AlAu2Pt (I-4m2, no. 119)
functional: vdW-DF-C09
E_form: -0.37 eV atom⁻¹

Nb4Ta3 (I4/mmm, no. 139)
functional: DFT (r2SCAN)
occupation n_5d per Ta atom: 3.9
EF-referenced center of mass of the occupied Ta 5d partial DOS: -1.64 eV
occupation n_4d per Nb atom: 4.3
EF-referenced center of mass of the occupied Nb 4d partial DOS: -1.68 eV

Pa3NaRb4Se8 (R-3m, no. 166)
functional: r2SCAN+rVV10
occupation n_4p per Rb atom: 6.0
band center ε_4p − E_VBM of occupied Rb states: -12.43 eV
occupation n_6d per Pa atom: 2.3
occupation n_5f per Pa atom: 1.9
band center ε_5f − E_VBM of occupied Pa states: -1.05 eV
occupation n_4p per Se atom: 4.7

MoTa4Se9S (R3m, no. 160)
functional: r2SCAN+rVV10
principal component of the electric field gradient at the molybdenum site: -8.29 ×10²¹ V/m²
asymmetry parameter η of the Mo EFG tensor: 0.00
modulus of the molybdenum nuclear quadrupole coupling e²Qq/h: 4.41 MHz
position of the highest-frequency peak in the molybdenum NQR spectrum: 1.32 MHz
principal component of the electric field gradient at the sulfur site: -2.98 ×10²¹ V/m²
asymmetry parameter η of the S EFG tensor: 0.00

Pb5CdS2Se4 (P1, no. 1)
functional: DFT-LDA
remark: doubtful
mh* (harmonic average over directions): 0.227 m₀

HgSn2Pb2S5 (Cm, no. 8), (010) biaxial strain, ε = -0.75%
functional: hybrid DFT (HSE06)
remark: without LO-TO splitting
highest Γ-point phonon frequency: 348 1/cm

HgC3NH10I3 (P21/c, no. 14)
functional: r2SCAN+rVV10
density ρ: 3.63 g/cm³
energy above the convex hull of competing phases: 64 meV/atom
E_coh: 3.40 eV atom⁻¹

ordered Hf2AuAl0.5In0.5 (P4/nmm, no. 129), superlattice period 2 + 2
functional: PET-OMat-S (machine-learned potential)
B0: 115 GPa

Cu2ZnGeTe4 (100)/Sb2AsS2 (20-1) interface
functional: r2SCAN+rVV10
work of separation W_sep: 0.20 J/m²
minimum interfacial distance: 3.33 Å
interfacial dipole: -0.12 eV

Lu2La2Si2O (I4/mmm, no. 139)
functional: DFT (PBEsol)
atomic volume: 22.3 A^3/atom

WNi2O6 (P-3, no. 147)
functional: r2SCAN+U
atomic volume: 13.2 A^3/atom

PbRhLa (P-62m, no. 189)
functional: DFT (r2SCAN)
ρλ product along the least favorable axis: 21.6 ×10⁻¹⁶ Ω m²

hexagonal La2O3 (P-3m1), Zr on La's site next to a vacancy of O
functional: PBE0
(2+/3+) CTL above the VBM: 4.42 eV
(1+/2+) CTL above the VBM: 4.50 eV

hexagonal Gd2O3 (P-3m1), +1% biaxial strain in the (10-10) plane
functional: MACE-MPA-0 (machine-learned potential)
atomic volume: 14.5 A^3/atom
lab value: unstrained Gd2O3 (Ia-3): volume = 15.70 Å³/atom (diffraction)

AgCuYLa (P4mm, no. 99)
functional: DFT (r2SCAN)
E_form: -0.23 eV atom⁻¹

CdCl2-type cobalt chloride
functional: DFT (PBEsol)
remark: of the electrons alone, at long wavelengths
optical index n: 3.39
double refraction: 2.64
lab value: refractive index = 1.51 (at 630 nm)

WMoC2 (Pmm2), neutral C vacancy
functional: DFT (r2SCAN)
total magnetic moment change ΔM upon vacancy formation: 0.00 μ_B

Li7TaO6 (R3), -2.25% biaxial strain in the (11-20) plane
functional: DFT (r2SCAN)
static εr: 11.5

Pa2Na2RbO7 (I4/mmm, no. 139)
functional: DFT (r2SCAN)
atomic volume: 15.9 A^3/atom

m-hafnium oxide, pair made of N on the O site and Sr on the Hf site (N_O–Sr_Hf)
functional: DFT (r2SCAN)
remark: the host may rearrange around N_O–Sr_Hf(+4); N_O–Sr_Hf(+4) may not be converged; the host may rearrange around Sr_Hf(0)
E_bind ((N_O–Sr_Hf)^{4+} formed from N_O^{4+} + Sr_Hf^{0}, positive means attraction): 2.04 eV

Ta3C2 (R-3m, no. 166), non-spin-polarized
functional: DFT (r2SCAN)
B0: 292 GPa

SnFe3Ge2 (P6/mmm, no. 191)
functional: DFT (r2SCAN)
elastic stiffness constant C11: 226 GPa
elastic stiffness constant C12: 79.9 GPa
elastic stiffness constant C13: 53.5 GPa
elastic stiffness constant C33: 224 GPa
elastic stiffness constant C44: 40.1 GPa

RuNb8 (I4/mmm, no. 139), (101) facet, terminated by half a plane of Nb2Ru over 3 Nb
functional: DFT (r2SCAN)
perpendicular relaxation of the outermost ruthenium atoms away from the slab's central plane: -0.44 Å
perpendicular relaxation of the outermost niobium atoms away from the slab's central plane: -0.23 Å

BaNi3FeO8 (C2/m)
functional: r2SCAN+U
elastic stiffness constant C44: 16.0 GPa
elastic stiffness constant C55: 20.5 GPa
elastic stiffness constant C66: 77.1 GPa
elastic stiffness constant C15: 8.2 GPa
elastic stiffness constant C25: -8.7 GPa
elastic stiffness constant C35: 1.3 GPa